Calculated properties

Crystal	Symmetry	System	Method	Remark	Result	experiment
Cd1 Pb1 Se1 Te1	P3m1	at 1.5 GPa	HSEsol	doubtful: the gap is so narrow that the bands may be crossed or inverted	calculated direct gap Eg,dir 0.198 eV	-
Mn2Pd4Cu3	C2/m	-	DFT-r2SCAN	-	resistivity–mean free path product along the worst axis 23.9 ×10⁻¹⁶ Ω m²	-
In2 Ni1 Pt9	P4/mmm	-	DFT-r2SCAN	-	EFG tensor eigenvalue Vzz for Ni -2.26 ×10²¹ V/m²; abs(CQ) for Ni 8.84 MHz; highest-frequency Ni NQR line 4.47 MHz; EFG tensor eigenvalue Vzz for In -0.80 ×10²¹ V/m²; electric field gradient asymmetry η at the indium nucleus 0.45	-
C13H19BO3	P-1	-	r²SCAN+rVV10	-	distance to the convex hull 148 meV atom⁻¹; atomization energy per atom 4.74 eV atom⁻¹; density ρ 1.29 g cm⁻³	-
Al3 Hf12 In1	P4/mmm	-	DFT-r2SCAN	-	Hf 5d PDOS at EF (states/eV/Hf atom) 0.83; In 5s PDOS at EF (states/eV/In atom) 0.020; In 5p PDOS at EF (states/eV/In atom) 0.26; Al 3p PDOS at EF (states/eV/Al atom) 0.24	-
H3 Pd2	R-3c	-	DFT-r2SCAN	-	formation enthalpy 0.00 eV atom⁻¹	-
Ba6 Ga3 O1	P21	-	DFT-r2SCAN	-	stiffness coefficient c46 -1.6 GPa	-
Co3 Pt2 V3	Pmmm	-	DFT-r2SCAN	-	ωp 3.98 eV; vF,rms 3.19 ×10⁵ m/s; ρ0 × λ 10.9 ×10⁻¹⁶ Ω m²; minimum plasma frequency 3.59 eV; max. plasma freq. 4.37 eV; product of resistivity and electron mean free path along the most favourable axis 10.2 ×10⁻¹⁶ Ω m²	-
Fe1 Mn1 Mo2 V4	Pmm2	-	HISS	-	mean atomic volume 12.8 A^3/atom	-
pyrite-type gold diantimonide	-	-	DFT-r2SCAN	-	mean atomic volume 25.4 A^3/atom	volume = 24.60 Å³/atom (diffraction)
Ag2 Hg1 S3 Si1 Te1	Cm	-	r²SCAN+rVV10	-	electron m* at 12° relative to the a axis 0.19 m_e; electron effective mass along b 0.20 m_e; electron effective mass at 12° from the normal to the ab plane 0.24 m_e	-
zinc metastannate	Amm2	-	DFT-PBEsol	-	lowest optical phonon frequency at Γ (imaginary shown as negative) -26.74 cm⁻¹	-